DFT results

| Crystal | Space group | Case | Functional | V/N [A^3/atom] | experiment |
|---|---|---|---|---|---|
| ordered ScSe0.75S0.25 | Pm-3m | NSP calculation | r2SCAN+rVV10 | 20 | - |
| Ba4YBi2TaO12 | R3 | - | r2SCAN | 16 | - |
| CdGe2As2 | R-3m | - | rev-vdW-DF2 | 21 | - |
| stannite SnCdAg2S4 | - | - | LDA | 23 | - |
| SnNa2F6 | P42/mnm | - | r2SCAN | 14 | - |
| NiTi2 | I4/mmm | +1.2% biaxial strain parallel to (001) | HSE06 | 15 | unstrained NiTi2 (Fd-3m): volume = 14.94 Å³/atom (diffraction) |
| RhVGe | F-43m | - | CAM-B3LYP | 16 | - |
| Al3Ag | C2/c | - | r2SCAN | 16 | - |